DFT results

Within r²SCAN, CuAg24Sn7 (Imm2, #44) is found to have a computed E_g of 0.00 eV.
Sc2Hf2Ir3 (R-3m, #166) was studied in r²SCAN (remark: metallic, and in good metals electrons carry most of the heat), where its ratio of bulk to shear moduli (K/G) equals 2.20, its longitudinal sound velocity equals 4.49 km/s, its S-wave velocity V_S equals 2.39 km/s, its mean acoustic wave velocity equals 2.67 km/s, its Debye temperature θ_D equals 298 K and its lower limit of lattice thermal conductivity equals 0.72 W/(m K).
Within r²SCAN, AuZn2(101) (Pnma, #62) is found to have a vacuum work function of 4.28 eV.
Within HSE06 + spin-orbit coupling, ScNiP (Pnma, #62) is found to have an intrinsic carrier concentration n_i at T = 300 K of 2.1e+19 cm⁻³, an intrinsic carrier concentration n_i at T = 600 K of 5.8e+19 cm⁻³ and an intrinsic carrier concentration n_i at T = 900 K of 1.2e+20 cm⁻³.
La2HfO5 (Cmcm, #63) (temp. 300 K) was studied in r²SCAN, where its ω at 50% κ_ph accumulation equals 54 cm⁻¹ and its ω at 90% κ_ph accumulation equals 175 cm⁻¹.
Within HSE06, the oxygen vacancy in thortveitite (Sc2Si2O7) (C2/m, #12) (Wyckoff site 2c, atomic coordinates 0, 0, 0.5) (remark: further charges may be stable) is found to have an ε(2+/0) − E_v of 3.94 eV and an E_c − ε(2+/0) of 2.45 eV.
Within HSE06, the (110) surface of full-Heusler Fe2NbAl (Fm-3m) (ending in Fe2NbAl over Fe2NbAl, from the bulk band edges) is found to have a surface electron affinity χ of 3.71 eV.
Sr3YRhO6 (R-3c, #167) was studied in r²SCAN, where its computed smallest direct gap equals 2.69 eV.
half-Heusler ScRhTe (+2.25% biaxial strain parallel to (001)) was studied in PET-MAD-S 1.6+D3(BJ) (machine-learned potential), where its volume per atom equals 20.9 Å³/atom.
Within r²SCAN, SrMg11Pt (C2/m) is found to have an optical dielectric constant (real part, 633 nm) of -18 and an ε_2 at 633 nm of 14.
YOs2Si2 (I4/mmm, #139) was studied in r²SCAN, where its interband part of Im ε(ω) at a photon energy of 3 eV equals 10 and its interband part of Im ε(ω) at a photon energy of 5 eV equals 11.
Cu4NiAl5 (P4/mmm, #123) was studied in PET-OMat-S (machine-learned potential), where its volume per atom equals 12.9 Å³/atom.
Within r²SCAN, YVO4(112) (Cmcm, #63) (O-terminated, with O beneath, from the bulk band edges) is found to have a surface electron affinity χ of 4.19 eV.
Cu4TiS4 (I-42m, #121) (temp. 300 K) was studied in r²SCAN, where its median free path of the heat carriers equals 73 nm, its median phonon group velocity (heat-carrying modes) equals 2.6 km/s and its median relaxation time τ of the heat carriers equals 19 ps.
Xe(111) (Fm-3m) grown on CuAlO2(10-10) (P63/mmc) was studied in r²SCAN+rVV10, where its work of separation W_sep equals 0.204 J/m², its smallest cross-interface atomic separation equals 3.42 Å and its interface dipole Δ equals -0.187 eV.
CaAs2 (Cmcm, #63) was studied in r²SCAN, where its bare conduction-electron plasma energy E_p equals 5.19 eV, its minimum Drude plasma frequency over polarization directions equals 0.92 eV, its lowest-energy plasmon equals 16.22 eV, its plasmonic FOM (−Re ε/Im ε) at 633 nm equals 0.52 and its opaque-surface solar absorptance α_sol equals 39 %.
Within r²SCAN+U, ZnMo2O4 (Fd-3m, #227) is found to have a shear modulus of 42 GPa and an elastic modulus of 116 GPa.
Within r²SCAN, CuGa2O4 (I41/amd, #141) is found to have a ΔH_f of -1.64 eV/atom. Experimentally, CuGa2O4 (Fd-3m) has a formation enthalpy of -1228 kJ/mol (298 K).
Within r²SCAN, Sr2RhIr3Sb4 (P-4m2, #115) is found to have a computed E_g of 0.00 eV.
Within r²SCAN+rVV10, amorphous Al18.2Si13.2P4.3O64.3 (remark: a learned potential made the glass) is found to have a Cahill-Pohl lower limit to the thermal conductivity at 300 K of 1.2 W/(m K), a Cahill–Pohl κ_min in the high-temperature limit of 1.4 W/(m K), a longitudinal sound velocity v_l of 6.46 km/s and a transverse acoustic velocity of 3.73 km/s.
Hf4Fe4Si7 (I4/mmm, #139) was studied in r²SCAN, where its volume per atom equals 14.0 Å³/atom.
A nickel dopant on a zinc site in AgZn2GaO4 (I-42m, #121) was studied in DD-RSH-CAM (remark: further charges may be stable), where its ε(+/0) − E_v equals 0.61 eV and its donor ionization energy (+/0) equals 2.11 eV.
α′-Ca(BH4)2 was studied in r²SCAN, where its ⟨V_Bader⟩(Ca) equals 13.6 Å^3, its ⟨V_Bader⟩(B) equals 4.1 Å^3 and its ⟨V_Bader⟩(H) equals 10.0 Å^3.
Within HSE06, Sr3SiO (Pnma) is found to have a computed E_g of 0.70 eV. Experimentally, it has an optical gap of 0.84 eV (from a Tauc plot for a direct gap, at room temperature, by diffuse reflectance, on a pressed powder).
Rb2VCl3F (Immm, #71) (+2.4% strain applied along the [001] axis) was studied in HSE06 (remark: not the ground state; without LO-TO splitting), where its highest optical phonon frequency at Γ equals 349 cm⁻¹.
Within r²SCAN+rVV10, amorphous In28.1Si9.9O62 (remark: a learned potential made the glass) is found to have a mass density (ρ) of 5.830 g/cm³, a Young's modulus E of 98.599 GPa, an average cation CN of 5.286, a mean nearest-neighbour bond distance of 2.054 Å and an energy of formation from the elements of -2.125 eV/atom.
PtTiCuAl (P42/mmc) was studied in HISS, where its computed E_g equals 0.00 eV.
Ba2WO5 (Pnma, #62) (+2.4% strain applied along the [100] axis) was studied in LDA, where its computed direct band gap equals 2.839 eV. Experiment gives unstrained Ba2WO5 (Pnma) a band gap of 3.9 eV (powder, UV-vis diffuse reflectance).
Within r²SCAN, Ru3IrO8 (Immm, #71) (temp. 600 K) is found to have a median free path of the heat carriers of 67 nm, a median phonon group velocity (heat-carrying modes) of 3.9 km/s and a median relaxation time τ of the heat carriers of 14 ps.
Within r²SCAN+rVV10, Sc2BrCl2 (C2/m, #12) is found to have a distance to the convex hull of 14 meV atom⁻¹, a cohesive energy of 4.43 eV/atom and a calculated density of 3.18 g/cm³.
Sr2Mg4CuAu (Amm2, #38) (1/1 superlattice) was studied in BEEF-vdW, where its density of states within about 0.4 eV of the Fermi energy equals 0.545 states/eV per atom.
Within r²SCAN, BiZrS2 (R-3m) is found to have a spectral width of the indefinite-permittivity range of 0.00 eV and an average imaginary part of the interband relative permittivity (800–2500 nm) of 15.